Simulation summary

Calculations on Cs$_2$Au$_2$Tl (#15) with DFT (r2SCAN) yield a real part of the dielectric constant at a wavelength of 633 nm of 4.5 and an imaginary part of the dielectric constant at a wavelength of 633 nm of 11.
Calculations on Ni2In-type Cu$_2$In with LDA (VWN) yield a calculated band gap of 0.00 eV.
Calculations on $\mathrm{N_{S}}$ in Cu$_4$Zr$_7$S$_{16}$ (#160) (Wyckoff 3a (0, 0, 0.43), at the chemical potential limit that most favors the defect) with r2SCAN with HSE06 band edges yield an energy of formation for net charge +1 with the electron chemical potential at the VBM of 2.35 eV, an energy of formation for net charge 0 with the electron chemical potential at the VBM of 1.73 eV and an energy of formation for net charge -1 with the electron chemical potential at the VBM of 1.75 eV.
Calculations on $\mathrm{F_{S}}$ in WMoS$_4$ (#187) (2g (0, 0, 0.38), in the defect's most favourable growth limit) with r2SCAN+rVV10 with HSE06 band edges yield a formation energy for E$_F$ in the middle of the band gap of 1.42 eV.
Calculations on V3Rh2Ir3 (Immm) with DFT (r2SCAN) yield a V$_{zz}$ at the Rh nucleus of 1.03 ×10²¹ V/m² and a (V$_{xx}$ − V$_{yy}$)/V$_{zz}$ at the Rh site of 0.98.
Calculations on BeGeAsP (#9) with r2SCAN + SOC (remark: The undoped crystal's own electrons and holes change the coefficient by 10 μV/K or more up to 10¹⁸ per cm³ at 900 K, and the second set's often at heavier doping and lower temperature too. Those values hang on the gap, and on giving electrons and holes the same relaxation time. r2SCAN usually makes a gap too narrow. HSE06 gives these bands a gap of 1.33 eV) yield a conductivity-to-relaxation-time ratio (undoped, most conductive direction, 600 K) of 0.00088 ×10¹⁸ per Ω m s, a conductivity-to-relaxation-time ratio (undoped, most conductive direction, 900 K) of 0.033 ×10¹⁸ per Ω m s, an intrinsic conductivity per relaxation time σ/τ at 600 K along the second most conductive axis of 0.00060 ×10¹⁸ per Ω m s, an intrinsic conductivity per relaxation time σ/τ at 900 K along the second most conductive axis of 0.025 ×10¹⁸ per Ω m s, a smallest principal value of intrinsic σ/τ at 600 K of 0.00035 ×10¹⁸ per Ω m s and a smallest principal value of intrinsic σ/τ at 900 K of 0.016 ×10¹⁸ per Ω m s.
With DFT (r2SCAN), we obtain for La$_6$GeTe$_3$S$_2$ (#12) a calculated band gap of 0.00 eV.
With r2SCAN + SOC, we obtain for valence-band holes in AgSn$_2$As$_3$ (#9) (remark: The undoped crystal's own electrons and holes change the coefficient by 10 μV/K or more up to 10¹⁹ per cm³ at 300 K, up to 10²⁰ at 600 K and up to 10²⁰ at 900 K, and the second set's often at heavier doping and lower temperature too. Those values, of which some even have their sign reversed, hang on the overlap, and on giving electrons and holes the same relaxation time. r2SCAN can close a real gap. HSE06 gives these bands a gap of 0.04 eV) a S (300 K, doping 1e+18 cm⁻³) of 20 uV/K, a S (300 K, doping 1e+19 cm⁻³) of 54 uV/K, a S (300 K, doping 1e+20 cm⁻³) of 74 uV/K and a S (300 K, doping 1e+21 cm⁻³) of 26 uV/K.
With DFT (r2SCAN), we obtain for FeB-type manganese monoboride a Mn 3d PDOS at E$_F$ (states/eV/Mn atom) of 0.33 and a B 2p PDOS at E$_F$ (states/eV/B atom) of 0.042.
With r2SCAN+U, we obtain for Ba$_2$CeNpO$_6$ (#225) an E above hull of 45 meV/atom and a D$_{calc}$ of 7.08 g cm⁻³.
With DFT (r2SCAN), we obtain for Sc$_2$Sn$_3$Bi (#141) a calculated band gap with SOC of 0.00 eV.
Calculations on europium aluminum borate (#5) (T = 600 K) with DFT (r2SCAN) yield a third- to second-order force ratio F$_3$/F$_2$ in percent at classical thermal displacements of 17, a four-phonon scattering as a percentage of all scattering of heat-carrying phonons of 9 and a percent of lattice heat conduction due to interband phonon tunneling of 33.
Calculations on YMg$_8$Ni$_4$ (#139) with DFT (r2SCAN) yield a lightness in the CIE L*a*b* color space of 80, a CIELAB red-green coordinate a* of -1, a color parameter b* of -6 and a C* of 6.
Calculations on Cu$_2$GaAlTe$_4$(001) (#82) (top layer Cu (out of CuGa), then 2 Te, from the bulk band edges) with r2SCAN+rVV10 yield a conduction band minimum below the vacuum level of 4.70 eV.
Calculations on HfNiZn$_2$ (#63) with DFT (r2SCAN) yield a R at λ = 450 nm of 56 %, a R at λ = 550 nm of 53 %, a R at λ = 633 nm of 55 % and a R at λ = 650 nm of 55 %.
With hybrid DFT (HSE06), we obtain for Be$_2$SnGeP$_4$ (#82) (-1% (001) biaxial strain) a lowest zone-centre optic mode frequency (negative when imaginary) of 121.8 1/cm.
With r2SCAN+rVV10, we obtain for Fr$_3$Rb$_2$Br$_5$ (#12) a mean Bader charge on francium atoms of 0.84 e, a mean Bader charge on rubidium atoms of 0.85 e and a mean Bader charge on bromine atoms of -0.84 e.
With DFT (r2SCAN), we obtain for MgNiIrZn (#216) an ε″ (interband, 3 eV) of 8.8 and an ε″ (interband, 5 eV) of 7.7.
With r2SCAN with the coupling to phonons, we obtain for La$_3$Al (#221) a r2SCAN Sommerfeld coefficient of 63.62 mJ/(mol K²).
With r2SCAN+U, we obtain for Sr$_2$La$_2$Cr$_3$MoO$_{12}$(001) (#12) (top layer a half-occupied layer of Cr, then O) a direction-averaged surface stress (tensile positive) of -0.6 N/m.
Calculations on TbPdC2 (Amm2) with DFT (r2SCAN) yield an electronic DOS in a window of about ±0.2 eV centered on the Fermi energy of 0.850 states/eV per atom, an average Fermi velocity of 1.509 10⁵ m/s, a near-E$_F$ spin polarization of -65.31 % and a maximum local spin moment of 5.858 μB.
With DFT (LDA), we obtain for InGaS$_2$Se (#36) (under uniaxial strain of -2.25% in the [010] direction, other dimensions fixed) a lowest zone-centre optic mode frequency (negative when imaginary) of 41.71 1/cm.
With hybrid DFT (HSE06), we obtain for ZrRhPdAu (#47) an average volume per atom of 16.2 A^3/atom.
Calculations on $\mathrm{C_{B}}$ in MgB$_2$C$_2$ (#64) (Wyckoff 8e, x = 0.25, y = 0.09, z = 0.25) with r2SCAN with HSE06 band edges yield a number of unpaired electrons per defect of charge +1 of 0.00 and a number of unpaired electrons per defect of charge 0 of 1.
With DFT (r2SCAN), we obtain for TbPtAl (#62) a real part of the dielectric constant at a wavelength of 633 nm of -3.2 and an imaginary part of the dielectric constant at a wavelength of 633 nm of 15.
Calculations on WC-type molybdenum phosphide with DFT (r2SCAN) yield a shear modulus μ of 146 GPa, a Young's modulus (Y) of 362 GPa, a negative ratio of transverse to axial strain of 0.24, a D$_{calc}$ of 7.31 g cm⁻³, an incompressibility K of 227 GPa and a Ranganathan–Ostoja-Starzewski anisotropy index of 0.21. In experiments on it, the density is 7.271 g/cm³ (X-ray) and the bulk modulus is 213 GPa (WC-type hexagonal, powder, 300 K, high-pressure synchrotron XRD).
Calculations on SrLaTiO$_4$ (#39) with r2SCAN+U shifted to the HSE06 gap yield a real part of the refractive index for E ∥ a at 589 nm of 1.83, a real part of the refractive index for E ∥ b at 589 nm of 2.76 and a real part of the refractive index for E ∥ c at 589 nm of 2.25.
Calculations on electrons in BaSi2O2N2 (Pbcn) with HSE06 + SOC yield a S (900 K, doping 1e+18 cm⁻³) of -626 uV/K, a S (900 K, doping 1e+19 cm⁻³) of -427 uV/K, a S (900 K, doping 1e+20 cm⁻³) of -230 uV/K and a S (900 K, doping 1e+21 cm⁻³) of -54 uV/K.
Calculations on Sr$_5$Bi$_2$OTe (#123) with DFT-PBEsol yield an average volume per atom of 32.4 A^3/atom.
Calculations on Si$_5$C$_3$ (#115) with optB88-vdW (remark: doubtful: it includes the strain energy of another functional's geometry) yield a formation energy from the elements of 0.82 eV/atom.
With r2SCAN+rVV10, we obtain for Sc$_5$Ge$_2$Te$_2$ (#64) a bulk modulus K of 75 GPa.
With r2SCAN+rVV10, we obtain for the single-layer WS$_2$/TiTe$_2$ interface an ideal work of separation (unrelaxed) of 0.272 J/m², a vertical separation d$_z$ at the interface of 3.564 Å, a WF of the contact of 5.027 eV and a ΔE$_{vac}$ on adding the sheet of -0.036 eV.